When HfVNi₄ (space group Pmmn) (on the lattice of VMoNi4) is calculated with r²SCAN, the density of states within about 0.4 eV of the Fermi energy is 0.788 states/eV per atom.

We ran r²SCAN on Ca6ZnGa5 (space group Cmmm) and found that its imaginary part of the interband dielectric function at 3 eV is 8.4 and its imaginary part of the interband dielectric function at 5 eV is 4.5.

When K₃Ac₂NpSe₆ (space group C2/m) is calculated with r2SCAN+rVV10, the principal component of the electric field gradient at the actinium site is 10.7 ×10²¹ V/m² and the ηQ(Ac) is 0.05.

We ran r²SCAN on Ga3AlP4 (space group P-4m2) (+0.75% biaxial strain in the (001) plane) and found that its a-axis length is 3.890 Å, its cell length c is 10.82 Å, its density ρ is 3.651 g/cc, its average distance from each atom to its closest neighbor is 2.368 Å, its smallest first-neighbour distance of phosphorus is 2.367 Å and its distance from phosphorus to the furthest atom in its first coordination sphere is 2.372 Å.

When the Cr₂As(100) surface (space group P4/nmm) (8.7 Å film) is calculated with PBEsol+DMFT, the largest long-lived d-shell local moment in the paramagnetic state is 3.792 Bohr magnetons and the maximum equal-time d-shell moment is 3.971 Bohr magnetons.

We ran r²SCAN on CaCu₂Zn₂ (space group I4/mmm) (remark: metallic, and in good metals electrons carry most of the heat) and found that its electronic contribution to the thermal conductivity at 300 K (Wiedemann–Franz law) is 69 W m-1 K-1, its bulk-to-shear modulus ratio is 3.40, its speed of longitudinal sound waves is 4.23 km/s, its sound velocity vT (shear mode) is 1.95 km/s, its mean sound velocity vm is 2.19 km/s, its Debye temperature TD is 253 K and its glass limit of κ_lat is 0.68 W m-1 K-1.

We ran r²SCAN on ScHfCo₁₀ (space group Pmmm) and found that its principal component of the electric field gradient at the scandium site is 4.59 ×10²¹ V/m², its ηQ(Sc) is 0.13, its magnitude of the Sc quadrupole coupling constant is 24.4 MHz, its highest zero-field quadrupole resonance frequency of the Sc nuclei is 5.22 MHz, its principal component of the electric field gradient at the hafnium site is 27.8 ×10²¹ V/m² and its ηQ(Hf) is 0.03.

When Ba2AlSn2 (space group Ibam) is calculated with r²SCAN, the 5d-projected local density of states at the Fermi level per eV per barium atom is 0.32, the 3p-projected local density of states at the Fermi level per eV per aluminum atom is 0.043, the 5s-projected local density of states at the Fermi level per eV per tin atom is 0.012 and the 5p-projected local density of states at the Fermi level per eV per tin atom is 0.86.

We ran HSE on Na₂YbNb₂O₇ (space group Imm2) and found that its calculated minimum vertical gap between the valence and conduction bands is 0.69 eV.

When normal spinel ZFO is calculated with r2SCAN+U, the elastic shear modulus is 75.2 GPa, the elastic modulus is 198 GPa, the Poisson's ratio is 0.32, the density ρ is 5.31 g/cc, the bulk modulus (K) is 184 GPa and the universal elastic anisotropy index is 0.42. In the lab, ZnFe2O4 (Fd-3m) shows a shear modulus of 62.5 GPa (single crystal, Hill average of ultrasonic elastic constants of Watanabe et al.), a density of 5.4 g/cm³ (spinel, X-ray density) and a bulk modulus of 174.8 GPa (franklinite, adiabatic, ultrasonic).

We ran GGA-PBEsol on Rb₂HCl (space group P4/mmm) and found that its compression modulus is 15 GPa.

When S on O's site next to interstitial Ga in β-Ga2O3 (space group C2/m) is calculated with HSE (remark: S_O–Ga_i(+5) may not be converged), the binding energy of the complex ((S_{O}–Gaᵢ)⁵⁺ formed from S_{O}²⁺ + Gaᵢ³⁺, isolated defects minus complex) is -0.93 eV.

When Sn₆AsTe₃S₂ (space group C2/m) is calculated with r2SCAN+rVV10, the calculated energy band gap is 0.00 eV.

We ran r2SCAN + spin-orbit coupling on valence-band holes in BaSr₂ZrO₅ (space group Immm) and found that its maximum power factor divided by relaxation time at 300 K is 29 ×10¹⁰ W/(m K² s), its maximum power factor divided by relaxation time at 600 K is 48 ×10¹⁰ W/(m K² s) and its maximum power factor divided by relaxation time at 900 K is 54 ×10¹⁰ W/(m K² s).

When F-43m CdTe(110) on F-43m SiGe(110) is calculated with r2SCAN+rVV10 with HSE06 band edges, the barrier height for holes going from CdTe to SiGe is -0.87 eV and the barrier height for electrons going from SiGe to CdTe is -0.59 eV.

We ran PET-OMat-S (machine-learned potential) on YTiN₂ (space group R-3m) and found that its C44 is 149.2 GPa, its Poisson's ratio (Hill) is 0.222, its polycrystalline P-wave velocity is 8.058 km/s, its vt (polycrystal) is 4.818 km/s and its θD from the mean sound velocity is 696.8 K.

We ran r²SCAN on Y6Ru2Ga (space group Immm) and found that its ωp is 1.53 eV, its RMS Fermi velocity is 1.59 ×10⁵ m/s, its ρ0 × λ is 37.1 ×10⁻¹⁶ Ω m², its ωp,min is 1.46 eV, its Drude plasma energy (maximum over directions) is 1.60 eV and its resistivity scaling figure of merit ρλ for the best axis is 33.8 ×10⁻¹⁶ Ω m².

When C20H20CoN6O10 (space group P-1) is calculated with r2SCAN+rVV10, the site-averaged Co spin moment (incl. induced contributions) is 3 Bohr magnetons.

We ran r2SCAN+rVV10 on Er₂OBr₃ (space group C2/m) and found that its m*_DOS,h is 12 m₀ and its NV (300 K) is 9.9e+20 per cm³.

When SnSe2 on Bi2Se3 is calculated with r2SCAN+rVV10, the interlayer binding energy is 13.2 meV/Å^2, the interlayer distance d is 3.45 Å and the interface dipole barrier is -0.00683 eV.

We ran r2SCAN+rVV10 on SnCl₄·5H₂O (space group C2/c) and found that its VB1–VB2 splitting is 0.00 eV.

When CaMg₅Se₆ (space group C2/m) is calculated with SevenNet-l3i5+D3(BJ) (machine-learned potential), the GH is 35.90 GPa, the Young's modulus E in the Hill approximation is 90.78 GPa, the Poisson's ratio (Hill) is 0.264, the polycrystalline P-wave velocity is 5.160 km/s, the vt (polycrystal) is 2.920 km/s and the θD from the mean sound velocity is 351.1 K.

We ran r2SCAN+U on KLiCeI5 (space group C2/c) and found that its formation energy relative to the convex hull is 37 meV per atom and its density ρ is 3.75 g/cc.

We ran r2SCAN + spin-orbit coupling on Ca₂MnPd₃Sb₄ (space group P-4m2) and found that its magnetocrystalline anisotropy constant is -0.49 MJ/m³, its E_MCA is -0.69 meV per magnetic atom and its spin magnetization μ₀M is 0.20 T.

We ran HSE on Ti₂InAlC (space group P4/mmm) (remark: doubtful: it includes the strain energy of another functional's geometry) and found that its enthalpy of formation is -0.37 eV/atom.

When Cd₃Zn₃S₄Se₂ (space group P3m1) is calculated with MACE-MPA-0 (machine-learned potential), the lowest q = 0 optical phonon frequency ν_opt (minus sign if imaginary) is 26.62 cm-1.

We ran r²SCAN on La₂Ag₃Zn₄Al (space group P-4m2) and found that its 5d-projected electron count per La site in the occupied bands is 2.4, its DOS-weighted average of E − EF over occupied La 5d states is -2.00 eV, its 4f-projected electron count per La site in the occupied bands is 0.2, its DOS-weighted average of E − EF over occupied La 4f states is -1.48 eV, its 4d-projected electron count per Ag site in the occupied bands is 9.8 and its DOS-weighted average of E − EF over occupied Ag 4d states is -5.24 eV.

When Zn₂Sb (space group C2/m) is calculated with r²SCAN, the enthalpy of formation is 0.11 eV/atom.

We ran r2SCAN+U on NiGa2O4 (space group Imma) and found that its bulk-to-shear modulus ratio is 2.26, its speed of longitudinal sound waves is 7.39 km/s, its sound velocity vT (shear mode) is 3.90 km/s, its mean sound velocity vm is 4.36 km/s, its Debye temperature TD is 600 K and its glass limit of κ_lat is 1.8 W m-1 K-1.

When Sc₂Ti₂MoIn (space group P4/mmm) is calculated with GGA-PBEsol, the elastic shear modulus is 33 GPa and the elastic modulus is 90 GPa.

We ran r²SCAN on TaTeO5 (space group P1) and found that its average partial charge on tantalum by Bader partitioning is 3.03 e, its average partial charge on tellurium by Bader partitioning is 3.05 e and its average partial charge on oxygen by Bader partitioning is -1.22 e.

When BaAg₂Ga (space group R-3m) is calculated with r²SCAN, the imaginary part of the interband dielectric function at 0.5 eV is 50, the imaginary part of the interband dielectric function at 0.75 eV is 28, the imaginary part of the interband dielectric function at 1 eV is 20, the imaginary part of the interband dielectric function at 1.25 eV is 15, the imaginary part of the interband dielectric function at 1.5 eV is 17 and the imaginary part of the interband dielectric function at 2 eV is 8.7.